At the r2SCAN + spin-orbit coupling level, Hf4CoGa (space group I422, No. 97) shows a spin contribution to the magnetization of 0.05 T.

As measured, TiO2 (P42/mnm) has a volume of 10.41 Å³/atom (diffraction). At the LDA level, TiO2 (space group Pna21, No. 33) shows a volume per atom of 24 Å³ per atom.

At the HSE06 level, ScZrRu2 (space group P4/mmm, No. 123) (remark: without LO-TO splitting) shows a highest Γ-point phonon frequency of 313 1/cm.

At the r2SCAN level, a neutral C vacancy in HfNb2C2 (space group Immm) (C-rich) shows a defect formation energy (no ionic relaxation) of 2.76 eV and a ΔM_tot of 0.0 μ_B.

According to r2SCAN, a Pd13Te2(40-1) slab (space group C2/m, No. 12) has a surface energy per unit area of 1.2 J/m².

According to r2SCAN + spin-orbit coupling, holes in Ba3Te2O9 (space group P63/mmc, No. 194) has a thermoelectric power (TEP) at 900 K with doping of 1e+18 per cubic centimetre of 808 μV/K, a thermoelectric power (TEP) at 900 K with doping of 1e+19 per cubic centimetre of 609 μV/K, a thermoelectric power (TEP) at 900 K with doping of 1e+20 per cubic centimetre of 411 μV/K and a thermoelectric power (TEP) at 900 K with doping of 1e+21 per cubic centimetre of 218 μV/K.

At the optPBE-vdW level, TaNb3AsBi3 (space group Pmm2) (+1.2% uniaxial strain along [010]) shows a volume per atom of 22 Å³ per atom.

According to HSE12, the (10-11) surface of Co2Al3 (space group R-3m) (9.4 Å film) has a magnetic moment of 0.6 μ_B/atom.

According to r2SCAN+rVV10, a C10H18N2O7(010) slab (space group Pc, No. 7) (top layer half a layer of H, then HO (out of CHO), H (out of CH), CH, CH (out of CH2), C (out of CH3), H, O, C (out of CON), ON (out of CON), 3 H (out of CH3), H (out of CH2), C (out of CH), C (out of CHO), H, half a layer of H and H) has an E − E_VBM of occupied surface states of 0.45 eV and a direction-averaged surface stress (tensile positive) of 0.1 N/m.

According to PET-OMat-S (machine-learned potential), Au4SiP (space group R-3m, No. 166) (remark: without LO-TO splitting) has a highest Γ-point phonon frequency of 252 1/cm.

According to r2SCAN, BaHfF6 (space group R-3m, No. 166) has an effective mass of electrons in the (001) plane of 1.2 m0 and an electron effective mass along c of 1.0 m0.

According to r2SCAN, NiPdPt2 (space group P4/mmm) has an unsigned on-site spin magnetic moment (Ni, w/ SOC) of 0.93 μ_B, an unsigned on-site spin magnetic moment (Pd, w/ SOC) of 0.20 μ_B, an unsigned on-site spin magnetic moment (Pt, w/ SOC) of 0.29 μ_B and a spin contribution to the total magnetic moment with SOC of 1.61 μB per formula unit.

According to r2SCAN, BaTm2ZnO5 (space group Pnma, No. 62) (r2SCAN-D4 optimized structure) (remark: of the electrons alone, at long wavelengths) has an index of refraction of 2.04 and a birefringence of 0.0172.

At the r2SCAN+U level, a TaMoO4(010) slab (space group Cmmm, No. 65) (top layer O, then TaMoO2) shows a Δz of surface O (positive away from the slab center) of -0.03 Å.

At the PBEsol level, NaLiSe (space group R-3m, No. 166) (remark: doubtful: two programs disagree under PBEsol) shows a lowest optical phonon frequency at Γ (imaginary shown as negative) of 62.93 1/cm.

According to r2SCAN, La3AlCrS7 (space group P21, No. 4) (temperature: 600 K) has a phonon thermal conductivity (κ_ph) of 0.65 W/(m K), a lattice thermal conductivity without isotope scattering of 0.65 W/(m K), a lattice thermal conductivity κ_L for 100 nm grains of 0.60 W/(m K), a lattice thermal diffusivity of 0.37 mm²/s, a volumetric heat capacity at constant volume of 1.76 MJ/(m³ K) and a C_v-weighted anharmonic phonon linewidth as % of frequency of 7.3.